DFT results

rVV10 run on h-gallium(II) telluride, +3.6% shear, axes [11-20] and [1-100] (remark: without LO-TO splitting) finished: maximum zone-center phonon frequency (no LO-TO splitting) = 265 cm^-1 [lab value: GaTe (P63/mmc): highest zone-centre phonon = 287.1 cm⁻¹ (film, micro-Raman)]
DFT-r2SCAN run on Mo1 Rh1 V2 [No. 63] finished: average Bader volume per V atom = 10.1 Å3, average Bader volume per Mo atom = 17.1 Å3, average Bader volume per Rh atom = 18.4 Å3